{"formula": "C7H4AsF7N4S3", "sg": "P-1", "xc": "r²SCAN+rVV10 shifted to the HSE06 gap", "calculated onset above band gap [eV]": 0.21, "onset of direct absorption at 10 per μm [eV]": 2.85, "direct absorption at 589 nm [per μm]": 0.00, "efficiency of an ideal solar cell 0.5 μm thick by direct absorption [%]": 10.3}
{"formula": "marcasite cobalt disulfide", "xc": "r2SCAN", "site moments (Co) [μB]": 1.06, "experiment": "CoS2 (Pa-3): ordered moment = 0.85 μB (for Co, neutron diffraction)"}
{"formula": "Cu2ZnSnS4", "sg": "Pmn21", "case": "Cu vacancy", "xc": "HSE06", "transition level above valence band (0/-1) [eV]": 0.07, "transition level below conduction band (0/-1) [eV]": 1.15}
{"formula": "ordered HgS0.6Se0.2Te0.2", "sg": "R3m", "case": "lattice fixed to that of Cd5S3SeTe", "xc": "r2SCAN", "lowest optical phonon at the zone centre (negative if imaginary) [cm⁻¹]": 11.24}
{"formula": "In2B2PAs3", "sg": "Cm", "xc": "PET-OMAD-S (machine-learned potential)", "bulk modulus [GPa]": 82}
{"formula": "intermetallic MgMnRhPt", "case": "(110)-cut slab, thickness ≈ 9 Å, Zn substituted for the outermost Mg", "xc": "PBEsol+DMFT", "largest lasting moment of a d shell in the paramagnet [μB]": 4.085, "largest instantaneous moment of a d shell [μB]": 4.166}
{"formula": "barium strontium bismuth oxide Ba2Sr4Bi3O2", "sg": "I4/mmm", "xc": "r²SCAN+rVV10", "electrons per atom (filled shells, Ba 5p)": 5.9, "band centre from the Fermi level (filled shells, Ba 5p) [eV]": -12.71, "electrons per atom (filled shells, Bi 6s)": 1.8, "band centre from the Fermi level (filled shells, Bi 6s) [eV]": -9.40, "electrons per atom (filled shells, Bi 6p)": 4.7, "band centre from the Fermi level (filled shells, Bi 6p) [eV]": -0.73}
{"formula": "yttrium silicide Y3Si", "sg": "Pnma", "case": "(010) slab", "xc": "r2SCAN", "work function [eV]": 2.86}